r²SCAN predicts that Ge5 Sn3 [P-1, No. 2] has a formation enthalpy of 0.04 eV/atom.
r²SCAN gives Ag1 Y1 [Cmcm, No. 63] a formation enthalpy of -0.30 eV/atom. As measured, Ag1 Y1 (Pm-3m) has a formation enthalpy of -53.6 kJ/mol.
r2SCAN+U gives Cl3 Cr1 F1 K2 [Immm, No. 71] a formation enthalpy of -2.15 eV/atom.
GGA-PBEsol gives CrP4 (chromium tetraphosphide) [C2/c, No. 15] a formation enthalpy of -0.38 eV/atom.
r²SCAN gives Mn1 Nd1 Si1 [P4/nmm, No. 129] a formation enthalpy of -0.62 eV/atom.
r²SCAN predicts that La12 Ni6 Pb1 [Im-3, No. 204] has a formation enthalpy of -0.31 eV/atom.
r²SCAN gives Cd3 S1 Te4 Zn2 [R3m, No. 160] a formation enthalpy of -0.60 eV/atom.
GGA-PBEsol predicts that Na2Ni3O7 [P-1] has a formation enthalpy of -1.06 eV/atom.
r²SCAN predicts that Ir1 Nb1 Ta2 [P4_2/mmc, No. 131] has a formation enthalpy of -0.53 eV/atom.
r²SCAN gives BaNi2Fe2N4 [P4/nbm] a formation enthalpy of -0.15 eV/atom.
WC predicts that Co2Si (dicobalt silicide) [P6_3/mmc, No. 194] (remark: doubtful: it includes the strain energy of another functional's geometry) has a formation enthalpy of -0.45 eV/atom. In experiments on Co2Si (Pnma), the formation enthalpy is -115 kJ/mol (298 K).
r²SCAN gives Zr2Au4Al3 [Cmce] a formation enthalpy of -0.57 eV/atom.
BEEF-vdW predicts that Nb2 Os3 Sn2 [R3m, No. 160] has a formation enthalpy of -0.07 eV/atom.
r²SCAN predicts that Tl2Ag2US4 [C2/m] has a formation enthalpy of -0.86 eV/atom.
r²SCAN gives Co4 Mn1 Y1 [F-43m, No. 216] a formation enthalpy of -0.12 eV/atom.
r²SCAN predicts that Mn7C [C2/m] has a formation enthalpy of 0.01 eV/atom.
r²SCAN gives Cu3 In1 Y4 [R-3m, No. 166] a formation enthalpy of -0.30 eV/atom.
r2SCAN+rVV10 gives C8H11N5 [P-1] a formation enthalpy of 0.10 eV/atom.
mBEEF gives Pb4 Se1 Te4 Zn1 [R3m, No. 160] (remark: doubtful: it includes the strain energy of another functional's geometry) a formation enthalpy of -0.34 eV/atom.
r2SCAN+rVV10 gives Th3 Y1 [Pm-3m, No. 221] a formation enthalpy of 0.07 eV/atom.
vdW-DF3-opt2 predicts that NbB2 (niobium diboride) [I4_1/amd, No. 141] has a formation enthalpy of -0.73 eV/atom. Measurements on NbB2 (P6/mmm) find a formation enthalpy of -219 kJ/mol (298 K, calorimetry).
r²SCAN gives Co1 Cr1 Ir6 [P4/mmm, No. 123] a formation enthalpy of -0.10 eV/atom.
GGA-PBEsol gives Ba1 Rh2 Sn2 [I4/mmm, No. 139] a formation enthalpy of -0.60 eV/atom.
N12 predicts that Cd1 Se4 Sn3 [R-3m, No. 166] (remark: doubtful: it includes the strain energy of another functional's geometry) has a formation enthalpy of -0.38 eV/atom.
r²SCAN gives CaY2Zn [P4/mmm] a formation enthalpy of -0.13 eV/atom.
r2SCAN+rVV10 predicts that Cl4 F2 Rb2 Re1 [C2/m, No. 12] has a formation enthalpy of -2.01 eV/atom.
r²SCAN predicts that C3 Hf2 Mo1 [P6_3/mmc, No. 194] has a formation enthalpy of -0.79 eV/atom.
DFT-LDA predicts that As1 Ba1 Mo1 O6 [P-31c, No. 163] (remark: doubtful: it includes the strain energy of another functional's geometry) has a formation enthalpy of -2.28 eV/atom.
r²SCAN predicts that CsLiGd2O4 [Cmcm] has a formation enthalpy of -2.96 eV/atom.
GGA-PBEsol gives IrCu3Al4 [Cmmm] a formation enthalpy of -0.41 eV/atom.
GGA-PBEsol predicts that Al2 N2 Ta1 Ti3 [P3m1, No. 156] has a formation enthalpy of -1.17 eV/atom.
r2SCAN+rVV10 gives Mn1 Ru3 Si4 Y2 [C222, No. 21] a formation enthalpy of -0.89 eV/atom.